Simulation summary

When VGaCoO4 in Imma is calculated with r2SCAN+U, the volume is 10.6 Å³ per atom.
When Ta2Si in I4/mcm (under uniaxial strain of +1.6% in the [110] direction) is calculated with r²SCAN, the volume is 16.1 Å³ per atom.
We ran r²SCAN on AlCo4Mn3 in P4/mmm and found that its volume is 11.4 Å³ per atom.
We ran LDA on CuAl2-type Cr2B (external pressure of 3 GPa) and found that its volume is 8.8 Å³ per atom. As measured, Cr2B (I4/mcm) at ambient pressure has a volume of 9.67 Å³/atom (diffraction).
When PdMn in Pm-3m is calculated with rev-vdW-DF2, the volume is 14.2 Å³ per atom. Measurements on PdMn (Pm-3m) find a volume of 15.63 Å³/atom (diffraction).
We ran r²SCAN on wolframite InTaO4 in P2/c and found that its volume is 12.1 Å³ per atom. Experimentally, InTaO4 (P2/c) has a volume of 11.98 Å³/atom (diffraction).
When PtMn in P4/mmm is calculated with r²SCAN, the volume is 14.8 Å³ per atom. Experiment gives it a volume of 14.66 Å³/atom (diffraction).
We ran CHGNet 0.3.0 (machine-learned potential) on In7PAs6 in R3m and found that its volume is 29.2 Å³ per atom.
When Al5N2As3 in Imm2 is calculated with BEEF-vdW, the volume is 17.3 Å³ per atom.
We ran r²SCAN on PdIrNi2Si2 in P4mm and found that its volume is 12.3 Å³ per atom.
When AlYbLiCl6 in P-31c is calculated with r²SCAN, the volume is 22.4 Å³ per atom.
We ran r²SCAN on Ga3Al2P2Sb3 in I-4m2 and found that its volume is 25.3 Å³ per atom.